Computed values

When amorphous Al41Ta32La27 oxide is calculated with r2SCAN+rVV10 (remark: a learned potential made the glass), the mass density is 5.840 g cm⁻³, the Young's modulus of elasticity is 87.936 GPa, the mean coordination of the cations is 5.589, the mean bond length ⟨d⟩ is 2.102 Å and the formation energy E_f is -3.325 eV per atom.
When the (0001) surface of Ag3O in P-31m (ending in half a plane of O over 3 Ag) is calculated with r2SCAN, the electron work function is 6.06 eV.
When beta-GaS in #194 (temperature: 600 K) is calculated with r2SCAN+rVV10, the κL along a in a single 100 nm grain is 11 W m⁻¹ K⁻¹, the intragrain lattice thermal conductivity along b for a grain size of 100 nm is 11 W m⁻¹ K⁻¹ and the lattice thermal conductivity κL of an individual 100 nm crystallite along the c axis is 0.72 W m⁻¹ K⁻¹.
We ran r2SCAN on FeRhCu in #129 and found that its mean imaginary part of the interband dielectric function from 800 to 2500 nm is 34.
We ran r2SCAN on Ni2RhPt in #123 and found that its net magnetic moment μ is 0.77 μB/atom.
We ran r2SCAN on L12 MnPt3 and found that its Drude plasma frequency is 6.06 eV, its RMS Fermi velocity is 5.38 ×10⁵ m/s, its ρ0 × λ is 7.94 ×10⁻¹⁶ Ω m² and its transport spin polarisation is 23 %.
We ran r2SCAN+rVV10 on amorphous 44.9In2O3–43.5HfO2–11.6SnO2 (mol%) (remark: a learned potential made the glass; this method failed its lab check; its conductivities tend to be low) and found that its Allen–Feldman (AF) thermal conductivity at T = 300 K is 0.826 W m⁻¹ K⁻¹ and its thermal diffusivity a (T = 300 K) is 0.333 mm²/s.
When KPrPdO3 in #12 is calculated with r2SCAN + spin-orbit coupling (remark: The undoped crystal's own electrons and holes change the coefficient by 10 μV/K or more up to 10¹⁸ per cm³ at 600 K and up to 10²⁰ at 900 K, and the second set's often at heavier doping and lower temperature too. Those values, of which some even have their sign reversed, hang on the gap, and on giving electrons and holes the same relaxation time. r2SCAN usually makes a gap too narrow. In the DFT code and without spin-orbit coupling, HSE06 gives these bands a gap of 2.33 eV), the Seebeck coefficient α at 600 K without doping is -541 uV/K and the Seebeck coefficient α at 900 K without doping is -385 uV/K.
When TiV in Pm-3m is calculated with PBEsol (remark: not the ground state; doubtful), the ρ is 5.611 g cm⁻³, the average nearest-neighbor distance is 2.668 Å, the lattice parameter a is 3.081 Å and the V-site bond length averaged over the 8 nearest neighbours is 2.668 Å.
We ran r2SCAN on IrPdSn2 in #26 and found that its elastic constant C44 is 79.2 GPa, its elastic constant C55 is 91.3 GPa and its elastic constant C66 is 38.9 GPa.
When chalcopyrite BeSiAs2 is calculated with r2SCAN, the bulk modulus divided by modulus of rigidity is 1.31, the longitudinal speed of sound is 6.42 km s⁻¹, the shear wave velocity is 3.95 km s⁻¹, the Debye sound velocity vD is 4.36 km s⁻¹, the Debye temperature (ΘD) is 487 K and the minimum lattice thermal conductivity is 1.1 W m⁻¹ K⁻¹.
We ran r2SCAN+rVV10 on C16H15NO5S in #2 and found that its average volume per atom is 9.7 Å3/atom.
When BiVO4 in I41/acd is calculated with r2SCAN, the bulk elastic modulus is 75 GPa. As measured, BiVO4 (C2/c) has a bulk modulus of 150 GPa.
We ran r2SCAN on AmPN3 in C2221 and found that its magnitude of the Am spin magnetic moment with spin-orbit coupling is 4.62 μB and its net spin moment with SOC is 4.85 μB per formula unit.
We ran r2SCAN on Cu6GaAl in #25 and found that its Cu 3d contribution to N(EF) in states per eV per Cu atom is 0.11, its Ga 4s contribution to N(EF) in states per eV per Ga atom is 0.11, its Ga 4p contribution to N(EF) in states per eV per Ga atom is 0.44 and its Al 3p contribution to N(EF) in states per eV per Al atom is 0.46.
We ran r2SCAN on Ni2PdGe2 in #71 and found that its density of states at the Fermi level is 0.41 per eV per atom.
We ran r2SCAN+rVV10 on FeSn2C6P6 in P-31m and found that its Debye temperature from elastic constants is 235.2 K.
We ran r2SCAN on La5Rh3 in #62 and found that its Fermi velocity is 2.14 10⁵ m/s.
When Rb2Au2TeSe in #38 is calculated with r2SCAN+rVV10, the effective mass of electrons is 0.58 m_0.
We ran r2SCAN on the (0001) surface of LaScRh2Ga2 in P-3m1 (ending in half a plane of La over Ga) and found that its surface formation energy is 1.32 J/m^2.
We ran r2SCAN on YIrGa2 in #63 and found that its Drude plasma frequency is 4.65 eV, its RMS Fermi velocity is 5.05 ×10⁵ m/s, its ρ0 × λ is 12.4 ×10⁻¹⁶ Ω m², its lowest free-carrier plasma energy is 4.13 eV, its largest intraband plasma frequency is 5.34 eV and its ρ0λ along the best axis is 9.93 ×10⁻¹⁶ Ω m².
When RbTlMoS4 in #63 is calculated with r2SCAN+rVV10 shifted to the HSE06 gap, the n(0) is 2.59, the high-frequency dielectric constant is 6.72, the refractive index n (λ = 589 nm) is 3.00, the optical anisotropy Δn in the long-wavelength limit is 0.051, the birefringence Δn at 589 nm is 0.321 and the energy at which direct absorption first reaches 1 per micrometre is 1.66 eV.
When TiIrAl in #189 is calculated with r2SCAN, the formation energy is -0.95 eV per atom.
We ran LDA on Sn2SSeTe2 in #6 and found that its DOS near EF (about ±0.2 eV) is 0.325 states/eV per atom.
We ran r2SCAN on Sc4PtGaO in #63 and found that its bare Drude plasma energy is 2.35 eV, its minimum principal-axis bare plasma energy ħω_p,min is 1.14 eV, its lowest bulk plasmon energy is 13.23 eV, its solar absorptance of an opaque sample is 50 %, its visible transmittance T_vis at a film thickness of 10 nm is 28 % and its hyperbolic spectral bandwidth Δ(ħω) is 0.10 eV.
When B3S3Br3 in #14 is calculated with r2SCAN+rVV10, the conduction-band density-of-states effective mass is 3.9 m_0, the NC (300 K) is 2e+20 per cm³, the energy difference between the first and second conduction bands is 0.00 eV, the effective mass of holes is 2.7 m_0, the DOS effective mass m*_DOS (holes) is 2.7 m_0 and the effective density of states for holes at T = 300 K is 1.1e+20 per cm³.
We ran r2SCAN+rVV10 on CsYSn2Cl8 in P-1 and found that its Bader volume averaged over Cs sites is 37.9 Å^3, its Bader volume averaged over Y sites is 14.1 Å^3, its Bader volume averaged over Sn sites is 26.7 Å^3 and its Bader volume averaged over Cl sites is 32.2 Å^3.
When Ba3CaRu2O9 in #164 is calculated with r2SCAN, the frequency of the highest phonon mode is 778 cm^-1, the average phonon frequency is 305 cm^-1, the Debye temp. (from avg. phonon frequency) is 586 K, the largest gap in the vibrational density of states (VDOS) is 49 cm^-1, the ZPE is 56.8 meV per atom and the cV(298 K) is 0.381 J g⁻¹ K⁻¹. Experimentally, Ba3CaRu2O9 (P63/mmc) has a Debye temperature of 360 K (polycrystal, calorimetric, heat capacity).
We ran r2SCAN on LuCrOS2 in #12 and found that its formation energy is -2.20 eV per atom.
When Hf3Fe2Ir in P4/mmm is calculated with r2SCAN, the density of states at the Fermi level is 0.40 per eV per atom.
We ran HSE06 on a substitutional fluorine impurity at the oxygen site in amorphous Hf12.5Al25O62.5 (remark: this method missed its lab check; a learned potential made the glass; only 3 of 6 sites gave a value) and found that its standard deviation of the vertical 0 → +1 trap level above the valence band edge, taken over sites is 1.16 eV.
We ran r2SCAN+rVV10 with HSE06 band edges on Au(111) on In2O3(0001) (corundum structure) and found that its ΦBn is 0.59 eV.